Computed values

We ran LDA on Al3W2 in I4/mmm, No. 139 and found that its elastic constant C33 is 304.9 GPa, its elastic constant C44 is 112.4 GPa and its Poisson's ratio (Hill average) is 0.324.
When PdKCs7P in Pm, No. 6 is calculated with r2SCAN, the density is 2.11 g/cm³, the cohesive energy is 1.47 eV/atom and the states at Fermi level is 0.886 per eV per atom.
We ran r2SCAN+rVV10 on CrBaSe3 in P21/c, No. 14 (remark: the magnetic order is undecided) and found that its largest atomic moment is 2.89 μB, its magnetisation is 0.25 T and its lead of parallel spins over the best other order is 0.0 meV per magnetic atom.
We ran PW91 on the orthorhombic molybdenum digermanide(001) surface (12.8 Å thick) and found that its calculated band gap is 0.00 eV. Experiment gives bulk MoGe2 (phase not stated) a band gap of 0 eV (metallic, no gap).
We ran r2SCAN+D3(BJ) on NbWSe3Te in P3m1 (+2% uniaxial strain along [1-100], other dimensions held) and found that its density of states within about 0.2 eV of the Fermi level is 0.525 states/eV per atom, its energy relative to the unstrained cell is 4.201 meV/atom and its uniaxial stress, positive in tension is 3.084 GPa.
When NiNb4Si in P4/mcc, No. 124 is calculated with r2SCAN, the bulk modulus is 200 GPa.
We ran PBEsol on copper dialuminide in P-3m1, No. 164 (using the NiAl2 cell parameters) and found that its resistivity from phonons at 300 K (in the basal plane) is 3.699 μΩ cm, its resistivity from phonons at 300 K (along c) is 7.035 μΩ cm, its electron-phonon coupling constant λ is 0.236 and its electrons' mean free path at 300 K is 23.92 nm. As measured, unstrained CuAl2 (I4/mcm) has a resistivity of 6.5 μΩ cm (295 K). As measured, unstrained CuAl2 (θ, body-centred tetragonal, I4/mcm) has a resistivity of 7 μΩ cm (293 K).
When V3MgO4 in I4/mmm, No. 139 is calculated with r2SCAN+U, the net moment is 0.00 μB per atom.
We ran mBJ on zinc silicon nitride in R-3m, No. 166 and found that its mean electron mass is 0.46 electron masses.
When TlYZrS6 in Pmmm is calculated with HSE06, the calculated least direct gap is 1.10 eV.
We ran r2SCAN on BiTlRb2F6 in I4/m, No. 87 and found that its energy of formation is -2.58 eV per atom.
When SnGaKO4 in P63, No. 173 is calculated with PBEsol (remark: doubtful), the hole mass (harmonic mean over directions) is 3.293 m_e.